Simulation summary

Q: What does PBEsol give for BaInGaO₄ [Imma, no. 74]?
A: The energy of formation is -1.99 eV/atom.

Task: estimate the SevenNet-l3i5 (machine-learned potential) result for Li₂ZrF₆ [P3̄1m, no. 162].
Answer: energy of formation -3.43 eV/atom

Task: estimate the r2SCAN result for Li₄MnNp₃Se₈ [R3̄m, no. 166].
Answer: energy of formation -1.57 eV/atom

Q: What does r2SCAN give for K₂IF₇ [C2/c, no. 15]?
A: The energy of formation is -2.25 eV/atom.

Q: What does r²SCAN+rVV10 give for Ag2MgAlSe4 [I-4]?
A: The energy of formation is -0.66 eV/atom.

Task: estimate the MACE-MPA-0 (machine-learned potential) result for Ag₃ClI₂ [Imm2, no. 44].
Answer: energy of formation -0.45 eV/atom

Task: estimate the HSE06 result for BeCu2SnSe4 [Ama2] (remark: doubtful: it includes the strain energy of another functional's geometry).
Answer: energy of formation -0.44 eV/atom

Task: estimate the r2SCAN result for YMgAu₂Al₂ [P3̄m1, no. 164].
Answer: energy of formation -0.69 eV/atom

Q: What does r2SCAN give for Ca₂TeH₂ [I4/mmm, no. 139]?
A: The energy of formation is -1.15 eV/atom.

Q: What does r2SCAN give for Sr₂CuAl₂ [Immm, no. 71]?
A: The energy of formation is -0.16 eV/atom.

Task: estimate the r²SCAN+rVV10 result for CsTlCu₂I₄ [I222, no. 23].
Answer: energy of formation -0.64 eV/atom

Q: What does r2SCAN give for SrAg₂Se₂ [I4/mmm, no. 139]?
A: The energy of formation is -0.95 eV/atom.

Q: What does HSE06+D3 give for Ti₅Ge₃ [P6₃/mcm, no. 193]?
A: The energy of formation is -0.85 eV/atom.
Experiment gives Ti5Ge3 (P63/mcm) a formation enthalpy of -558.4 kJ/mol, or -0.7234 eV/atom (powder, 298 K, Knudsen effusion mass spectrometry).

Q: What does r2SCAN give for Rb₂BaZn₂S₄ [P1, no. 1]?
A: The energy of formation is -1.40 eV/atom.

Task: estimate the PET-MAD-S 1.6 (machine-learned potential) result for InNbH₅ [Imma, no. 74].
Answer: energy of formation 0.37 eV/atom

Task: estimate the r²SCAN+rVV10 result for C14H12CuN4O4 [C2/c].
Answer: energy of formation -0.25 eV/atom